Computed values

Task: estimate the r2SCAN+U result for CdCrO(AsO4) (C2/c).
Answer: density 5.58 g/cm³ and energy above competing phases 34 meV/atom

Q: What does HISS give for NiAuCd2 (R3m)?
A: The volume is 17.4 Å³/atom.

Task: estimate the r2SCAN+rVV10 result for Ag3 Br2 Cl2 (P-1, #2).
Answer: wavelength (dip in reflectance) 550 nm and reflectance (dip in reflectance) 4 %

Task: estimate the r2SCAN+SOC result for BaYFe2O5 (P4/mmm).
Answer: magnetic anisotropy constant -1.93 MJ/m³ and magnetic anisotropy energy -0.70 meV per magnetic atom

Q: What does HSE06 hybrid DFT give for ZnTe (zinc telluride) (P6_422, #181) ((10-10) biaxial strain, ε = -1%)?
A: The lattice constant c is 9.628 Å, the density is 6.216 g/cm³, the mean distance to the nearest neighbour is 2.682 Å, the shortest distance from Zn to its first shell of neighbours is 2.678 Å, the longest distance from Zn to its first shell of neighbours is 2.691 Å and the strain normal to the (10-10) plane is 0.749 %.
When unstrained ZnTe (F-43m) is measured, the density is 5.51 g/cm³ (300 K).

Q: What does r2SCAN meta-GGA give for Ag2 Sr3 (R-3, #148)?
A: The absorption of a small sphere in water (400 to 700 nm) is 52 μm²/μm³ and the absorption of a small sphere in water (700 to 1350 nm) is 6.6 μm²/μm³.

Q: What does r2SCAN+rVV10 give for (TeCl3)(AsF6) (P21/c)?
A: The theoretical band gap is 4.46 eV.

Task: estimate the r2SCAN meta-GGA result for In4 Y3 Zr1 (P4/mmm, #123).
Answer: mean Bader basin volume (Y) 18.4 Å³, mean Bader basin volume (Zr) 19.6 Å³ and mean Bader basin volume (In) 32.1 Å³

Q: What does HSE06 hybrid DFT give for a substitutional Cr impurity at the Si site in C1 N4 Si2 (Pc, #7) (site fraction 1/8)?
A: The lattice constant a is 7.347 Å, the lattice constant b is 5.504 Å, the lattice constant c is 4.881 Å, the mean distance from the doped site to its 4 nearest neighbours is 1.825 Å and the change in volume per atom is 0.518 %.

Task: estimate the r2SCAN meta-GGA result for As1 Ga1 S1 Zn1 (R3m, #160) (temperature: 300 K).
Answer: frequency below which heat is carried (50%) 51 cm-1 and frequency below which heat is carried (90%) 104 cm-1

Q: What does r2SCAN+U give for Cr1 Nb1 O6 Sr2 (Fm-3m, #225)?
A: The electron density of states mass is 1.7 m_e, the effective density of conduction states at 300 K is 5.7e+19 per cm³, the distance to the next conduction band of its spin is 0.47 eV, the hole mass is 2.5 m_e, the hole density of states mass is 4.0 m_e and the effective density of valence states at 300 K is 2e+20 per cm³.

Q: What does HSE06 hybrid DFT give for Cu1 Li2 S2 Se2 Ta1 (Fmm2, #42)?
A: The theoretical band gap is 1.99 eV.

Q: What does r2SCAN+rVV10 give for BaAu2SiSe4 (I222) (at 300 K)?
A: The frequency below which heat is carried in 100 nm grains (50%) is 31 cm-1 and the frequency below which heat is carried in 100 nm grains (90%) is 75 cm-1.

Q: What does r2SCAN with hybrid band edges give for an InAs channel with an amorphous Zr0.6Sc0.4O1.8 dielectric (remark: a learned potential made the glass; this method failed its lab check)?
A: The electron barrier is 3.135 eV and the hole barrier is 2.322 eV.

Q: What does vdW-DF3-opt2 give for rock-salt SrS (Fm-3m)?
A: The volume is 26.9 Å³/atom.
In the lab, SrS (Fm-3m) shows a volume of 27.27 Å³/atom (diffraction).

Task: estimate the HSE06 hybrid DFT result for K1 S4 Si1 Yb1 (P2_1, #4).
Answer: volume 24.8 Å³/atom
In the lab, K1 S4 Si1 Yb1 (P21) shows a volume of 24.10 Å³/atom (298 K, diffraction).

Q: What does r2SCAN+rVV10 give for CdSnSbAs (R3m) (remark: metallic, and in good metals electrons carry most of the heat)?
A: The bulk over shear modulus is 2.47, the longitudinal sound speed is 3.56 km/s, the transverse sound speed is 1.83 km/s, the mean sound speed is 2.04 km/s, the Debye temperature is 194 K and the minimum lattice thermal conductivity is 0.41 W/(m K).

Q: What does r2SCAN+rVV10 give for the 237Np Mössbauer spectrum of TlNpBr4 (C2/c)?
A: The isomer shift against NpAl2 (Np) is 29 mm/s.

Task: estimate the r2SCAN meta-GGA result for Ta hopping between interstitial positions in rhombohedral lanthanum aluminate (R-3c, #167) (charge state +5) (remark: In r2SCAN a form with the displaced host atom further from the guest, or the host further rearranged, lies up to 0.7 eV below the lowest compact form).
Answer: migration barrier (in all three dimensions) 4.10 eV

Q: What does r2SCAN+rVV10 give for MgGa2Cl6 (C2/c)?
A: The electrons per atom (filled shells, Ga 4s) is 1.0, the band centre from the valence band top (filled shells, Ga 4s) is -6.25 eV, the electrons per atom (filled shells, Ga 4p) is 1.6, the electrons per atom (filled shells, Cl 3p) is 5.5 and the band centre from the valence band top (filled shells, Cl 3p) is -1.92 eV.

Task: estimate the r2SCAN meta-GGA result for La1 Sm3 (P6_3/mmc, #194) (remark: 4f moments left out).
Answer: magnetic moment 0.00 μB/atom

Q: What does r2SCAN meta-GGA give for Cr1 Fe3 Ni6 (P2_1/m, #11)?
A: The nearest neighbours (Fe–Ni) is 2.46 Å, the nearest neighbours (Ni–Ni) is 2.47 Å and the nearest neighbours (Cr–Ni) is 2.48 Å.

Task: estimate the r2SCAN meta-GGA result for defect chalcopyrite HgAl2Se4 (I-4, #82).
Answer: elastic constant (C16) 0.9 GPa

Task: estimate the r2SCAN+rVV10 result for a Sb2 Te3 Zn4(250) slab (P222_1, #17).
Answer: surface energy 0.49 J/m2